formula, symmetry, system, theory, remark, result, experimental value
GaAlF₆, "R32, no. 155", (101̄0) facet, r²SCAN, -, surface ionization potential 10.13 eV, -
Ba₂Cu₃AuSb₄, "P4̄m2, no. 115", "(112) facet, CuSb-terminated, with Ba₂CuAuSb₂ beneath", r²SCAN, -, half the trace of the surface stress tensor (tensile positive) 0.5 N/m, -
Sr3GaP3, Cmce, -, r²SCAN with spin–orbit coupling, "The undoped crystal's own electrons and holes change the coefficient by 10 μV/K or more up to 10¹⁸ per cm³ at 900 K, and the second set's often at heavier doping and lower temperature too. Those values hang on the gap, and on giving electrons and holes the same relaxation time. r2SCAN usually makes a gap too narrow. HSE06 gives these bands a gap of 1.37 eV", intrinsic conductivity per unit relaxation time (σ/τ) at T = 600 K 0.00024 ×10¹⁸ per Ω m s; intrinsic conductivity per unit relaxation time (σ/τ) at T = 900 K 0.012 ×10¹⁸ per Ω m s, -
AgPtAsO₆, "P3̄1c, no. 163", -, HSE, -, maximum absolute local magnetic moment on Ag (atomic-sphere integration) 0.68 Bohr magnetons; maximum absolute local magnetic moment on O (atomic-sphere integration) 0.13 Bohr magnetons, -
Ag₂SO₃ (silver(I) sulfite), "P2₁/c, no. 14", -, r²SCAN, -, αe 4.32; electron polaron binding energy 133 meV; hole–LO-phonon Fröhlich coupling αh 4.07; polaronic binding energy of a hole 125 meV; hole polaron effective mass 4.6 m₀; effective longitudinal optical phonon frequency 29 meV, -
brookite TiO2, Pbca, +3.38% shear strain between [001] and [010], DFT-LDA, -, calculated Eg^dir 2.259 eV, "unstrained TiO2 (brookite, Pbca): band gap 3.0 eV"
Ga₄SnS₇, "Pc, no. 7", single point on the r2SCAN geometry, G₀W₀@r²SCAN, -, calculated electronic band gap 3.75 eV, band gap 3.1 eV
FeRh₂In, "P4/mmm, no. 123", -, r²SCAN, -, DOS within ~0.2 eV of EF 0.568 states/eV per atom; average vF 3.425 10⁵ m/s; spin polarization P close to the Fermi level -42.98 %; highest spin magnetic moment among all atomic sites 3.483 Bohr magnetons, -
Ti₃Pd₃Ge₂Si, "P6̄2m, no. 189", -, r²SCAN, -, bulk modulus B0 169 GPa, -
"amorphous gallium-germanium-tellurium (26 at.% Ga, 12 at.% Ge and 62 at.% Te)", -, -, r²SCAN+rVV10, a learned potential made the glass, harmonic specific heat at 100 K 0.181 kJ/(kg K); harmonic specific heat at 150 K 0.207 kJ/(kg K); harmonic specific heat at 200 K 0.218 kJ/(kg K); harmonic specific heat at 250 K 0.224 kJ/(kg K); harmonic specific heat at 300 K 0.227 kJ/(kg K); harmonic specific heat at 400 K 0.231 kJ/(kg K), -
(SF₃)(BF₄) (trifluorosulfonium tetrafluoroborate), "Pnma, no. 62", -, optB86b-vdW, -, volume 12.9 Å^3/atom, volume 13.77 Å³/atom (diffraction)
Cu3Au-type Pt₃Sn, -, "silicon atom occupying a tin lattice site (Si_Sn), 1 in every 8 substituted", GGA-PBEsol, -, DOS within ~0.4 eV of EF 0.352 states/eV per atom, -